We ran CCSD(T) embedded in RPA+ on Zn diffusing interstitially in ordered zincblende Si₀.₅Ge₀.₅ (charge state 0) (remark: HSE06's gap at that k-point is only 0.38 eV in one structure, and the RPA is unsure at small gaps; The program warned of gap_may_close; The region's orbitals weren't clearly set apart from the rest in both structures, so the two regions may not be alike; The program warned of embedding_orbital_count_uncertain and gap_may_close) and found that its migration barrier (in all three dimensions) is 0.94 eV.
We ran DFT-r2SCAN on YIrPtGe₂ [#129] and found that its states at Fermi level with spin-orbit coupling is 0.49 per eV per atom.
When CuBr(100) with an AlAs(100) overlayer, lattice match 2 is calculated with r2SCAN+rVV10, the shortest distance across is 2.28 Å.
When the (112̄4) surface plane of BaAgSb [#194] is calculated with DFT-r2SCAN, the surface energy is 0.6 J/m².
We ran SCAN on ordered Al₀.₇₅In₀.₂₅N [#221] and found that its onset of strong absorption (10 per μm) is 4.912 eV, its reflectance at 589 nm is 16.75 %, its refractive index at 589 nm is 2.385, its extinction coefficient at 589 nm is 0.000, its refractive index at 193 nm is 3.266 and its extinction coefficient at 193 nm is 0.565.
When free carriers (electrons) in tetragonal potassium azide [#140] is calculated with HSE06 + SOC, the Seebeck coefficient at 600 K (doping 1e+18 per cm³) is -620 μV/K, the Seebeck coefficient at 600 K (doping 1e+19 per cm³) is -422 μV/K, the Seebeck coefficient at 600 K (doping 1e+20 per cm³) is -235 μV/K and the Seebeck coefficient at 600 K (doping 1e+21 per cm³) is -114 μV/K.
We ran r2SCAN+rVV10 on LiAuBr2 [R-3m] and found that its mean electron effective mass is 0.42 electron masses.
We ran DFT-r2SCAN on the (112̄0) surface plane of CuSiAsS [#160] (terminated by CuSiAsS over CuSiAsS) and found that its surface energy is 0.6 J/m².
We ran DFT-r2SCAN on Hf₂TiNi₃ [#59] and found that its formation energy is -0.5 eV per atom.
We ran DFT-r2SCAN on WNi6Al [P4/mmm] and found that its formation energy is -0.2 eV per atom.
We ran DFT-PBEsol on MgZnInSn [#156] and found that its lowest optical phonon at the zone centre (negative if imaginary) is 74.54 cm⁻¹, its resistivity from phonons at 300 K (in the basal plane) is 28.33 μΩ cm, its resistivity from phonons at 300 K (along c) is 18.35 μΩ cm, its electron-phonon coupling constant λ is 0.939 and its electrons' mean free path at 300 K is 5.161 nm.
When Cs₂HSeI [#11] is calculated with DFT-PBEsol, the lowest optical phonon at the zone centre (negative if imaginary) is 19.31 cm⁻¹, the mean electronic relative permittivity is 3.026 and the long-wavelength refractive index (mean over directions) is 1.740.
In experiments on ZrAs (P63/mmc) at ambient pressure, the volume is 20.16 Å³/atom (diffraction). When TiP-type zirconium monoarsenide (under 5 GPa) is calculated with PET-OMAD-S (machine-learned potential), the volume is 19 Å³ per atom.
We ran DFT-r2SCAN on a dilute Ga dopant in LaIrSi [#198] (remark: it replaces Si) and found that its heat of solution at saturation is 0.27 eV and its change of volume is 4.0 Å³ per solute atom.
We ran r2SCAN+rVV10 on Ta(110) on NiGe(210) (MnP structure) and found that its spacing is 1.91 Å.
We ran DFT-r2SCAN on Cu₂HgSiSe₄ [#121] and found that its mean electron effective mass is 0.08 electron masses.
We ran DFT-r2SCAN on Mg₆Ti₈N₇ [#162] and found that its density is 3.75 g/cm³, its energy above competing phases is 110 meV/atom, its cohesive energy is 5.10 eV/atom and its states at Fermi level is 0.46 per eV per atom.
Experiment gives NbI5 (P21/c) a density of 5.32 g/cm³ (monoclinic, 298 K). Experiment gives NbI5 (phase not stated) a formation enthalpy of -268.6 kJ/mol (298 K). When NbI5 [P21/c] is calculated with r2SCAN+rVV10, the energy above hull is 13 meV/atom, the cohesive energy is 2.85 eV/atom, the density is 5.32 g/cm³ and the formation energy with spin-orbit coupling is -0.506 eV/atom.
We ran r2SCAN+rVV10 on (H₅O₂)(BF₄) [#14] and found that its elastic constant (C44) is 8.3 GPa, its elastic constant (C55) is 8.6 GPa, its elastic constant (C66) is 7.6 GPa, its elastic constant (C15) is -2.0 GPa, its elastic constant (C25) is 0.8 GPa and its elastic constant (C35) is 1.0 GPa.
We ran r2SCAN+rVV10 on non-crystalline HfO₂-La₂O₃-SiO₂ (molar ratio 84:10.5:5.5) (remark: a learned potential made the glass; this method failed its lab check; its conductivities tend to be low) and found that its Allen-Feldman thermal conductivity at 300 K is 0.806 W/(m K) and its thermal diffusivity at 300 K is 0.327 mm²/s.
When TlGdW₂O₈ [#164] is calculated with DFT-HSE06, the calculated band gap is 5.7 eV.
When AcP₂ [#9] is calculated with r2SCAN+rVV10, the nearest neighbours (P–P) is 2.19 Å and the nearest neighbours (Ac–P) is 3.04 Å.
When Sr4Rh4PbSi3 [I4mm] is calculated with PET-MAD-S 1.6 (machine-learned potential) (remark: doubtful: it relaxed to a cell whose proportions differ from the given one's by over 8%), the lowest optical phonon at the zone centre (negative if imaginary) is 78.08 cm⁻¹.
We ran r2SCAN+rVV10 on InSbSe₃ [#11] and found that its formation energy is -0.5 eV per atom.
We ran r2SCAN + SOC on free carriers (electrons) in Nb₃Ru₅B₂ [#127] (remark: The undoped crystal's own electrons and holes change the coefficient by 10 μV/K or more up to 10²¹ per cm³ at 300 K, up to 10²¹ at 600 K and up to 10²¹ at 900 K, and the second set's often at heavier doping and lower temperature too. Those values, of which some even have their sign reversed, hang on the overlap, and on giving electrons and holes the same relaxation time. r2SCAN can close a real gap) and found that its Seebeck coefficient at 600 K (doping 1e+18 per cm³) is 8 μV/K, its Seebeck coefficient at 600 K (doping 1e+19 per cm³) is 8 μV/K, its Seebeck coefficient at 600 K (doping 1e+20 per cm³) is 7 μV/K and its Seebeck coefficient at 600 K (doping 1e+21 per cm³) is 3 μV/K.
We ran DFT-r2SCAN on V₂PtSi₂ [#127] and found that its sizes of spin moments (with spin-orbit coupling, V) is 1.71 μB.
We ran r2SCAN+rVV10 on TaIrS₄ [#31] and found that its volume is 19 Å³ per atom.
When Cu₆MnNbSe₈ [#216] is calculated with DFT-r2SCAN, the shear modulus is 22 GPa and the Young's modulus is 55 GPa.
When Fe4Rh [I4/m] is calculated with DFT-r2SCAN, the mean Bader basin volume (Fe) is 11.4 Å³ and the mean Bader basin volume (Rh) is 16.3 Å³.
We ran r2SCAN+rVV10 on Ba4SiAt4 [C2/m] and found that its electrons per atom (filled shells, Ba 5p) is 6.0, its band centre from the valence band top (filled shells, Ba 5p) is -14.06 eV, its electrons per atom (filled shells, Si 3p) is 4.5, its band centre from the valence band top (filled shells, Si 3p) is -0.33 eV, its electrons per atom (filled shells, At 6p) is 5.7 and its band centre from the valence band top (filled shells, At 6p) is -3.72 eV.
When Bi2OS2 [Ibam] is calculated with r2SCAN+rVV10 (remark: has imaginary modes; without LO-TO splitting), the highest zone-center phonon frequency is 451 cm⁻¹.
When Sc₂Mg₂Zn [#139] is calculated with DFT-r2SCAN, the interband ε2 (0.5 eV) is 58, the interband ε2 (0.75 eV) is 57, the interband ε2 (1 eV) is 44, the interband ε2 (1.25 eV) is 33, the interband ε2 (1.5 eV) is 28 and the interband ε2 (2 eV) is 17.